Calculated properties

TiNi14Zn (P4/mmm) by r2SCAN meta-GGA => magnetic moment 0.48 μB/atom
Zr4IrZn (I422) by r2SCAN meta-GGA => volume 19.9 Å³/atom
Na3HoI6 (#5) by HSE06 hybrid DFT (remark: 4f levels left out) => theoretical band gap 4.34 eV
Sr3CaCuCo3O12 (#6) by HSE06 hybrid DFT => theoretical band gap 0.00 eV
La2Fe5C4 (#69) by r2SCAN meta-GGA => volume 11.8 Å³/atom
In7GeIrO8 (#216) by r2SCAN meta-GGA => electron Frohlich coupling 0.512, electron polaron binding 25 meV, electron polaron mass 0.14 m_e, hole Frohlich coupling 3.56, hole polaron binding 184 meV
HgWO4 (Cmcm) by r²SCAN0 => theoretical smallest direct gap 3.514 eV
ordered Hf0.5Zr0.5O2 (#14) by r2SCAN meta-GGA => energy above hull 52 meV/atom, cohesive energy 7.62 eV/atom, density 7.27 g/cm³, formation energy with spin-orbit coupling -3.718 eV/atom
SiP (C2/m) by r²SCAN+rVV10 (remark: without LO-TO splitting) => highest zone-center phonon 553 cm-1 [experimental value: SiP (Cmc21): highest zone-centre phonon = 554 cm⁻¹ (polarised Raman)]
La2YAgS5 (#36) by HSE06 hybrid DFT => theoretical band gap 1.00 eV
Cu3Sn (Cmcm) by r2SCAN meta-GGA => rms displacement at 298 K (Cu, a) 0.107 Å, rms displacement at 298 K (Cu, b) 0.112 Å, rms displacement at 298 K (Cu, c) 0.091 Å, rms displacement at 298 K (Sn, a) 0.081 Å, rms displacement at 298 K (Sn, b) 0.087 Å, rms displacement at 298 K (Sn, c) 0.087 Å
ordered Mg0.5Hg0.5O (#166), at 16 GPa by GW (G0W0@PBE) => theoretical smallest direct gap 3.104 eV
KPrP4O12 (#4) by r2SCAN meta-GGA => elastic constant (C46) -3.1 GPa
Mo2RhIr5 (#38) by r2SCAN meta-GGA => volume 14.3 Å³/atom
auerbakhite (Tl2MnAs2S5) by r2SCAN meta-GGA => shear modulus 12.0 GPa, Young's modulus 30.0 GPa, Poisson ratio 0.25, density 5.12 g/cm³, hydrostatic bulk modulus 19.8 GPa, universal anisotropy index 0.32
Sr5Au2Zn (#140) by r2SCAN meta-GGA => magnetic moment 0.01 μB/atom
CsNi4Sb2 (#166) by r2SCAN meta-GGA => volume 20.6 Å³/atom
Rb2CaMn2Te4 (C2/m) by HSE06 hybrid DFT => theoretical band gap 2.79 eV
SrAl2H2 (#164) by r2SCAN meta-GGA => bulk modulus 45 GPa
Na5SrCl7 (#63) by r2SCAN meta-GGA => nearest neighbours (Na–Cl) 2.72 Å, nearest neighbours (Sr–Cl) 2.88 Å
K2BaNpF8 (#119) by r²SCAN+U => electrons per atom (filled shells, K 3p) 6.0, band centre from the valence band top (filled shells, K 3p) -10.99 eV, electrons per atom (filled shells, Ba 5p) 5.9, band centre from the valence band top (filled shells, Ba 5p) -10.21 eV, electrons per atom (filled shells, Np 6d) 1.1, band centre from the valence band top (filled shells, Np 6d) -4.02 eV
Fe3CrMo2O12 (P-1) by r²SCAN+U => formation energy -1.84 eV/atom
LaZrTiIr2 (I-4m2) by r2SCAN meta-GGA => states at the Fermi level per eV per atom of its element (La 5d) 1.02, states at the Fermi level per eV per atom of its element (La 4f) 0.075, states at the Fermi level per eV per atom of its element (Zr 4d) 0.82, states at the Fermi level per eV per atom of its element (Ti 3d) 1.07, states at the Fermi level per eV per atom of its element (Ir 5d) 0.21
BaGa3 (#194) by vdW-DF3-opt2 (remark: doubtful: it includes the strain energy of another functional's geometry) => formation energy -0.43 eV/atom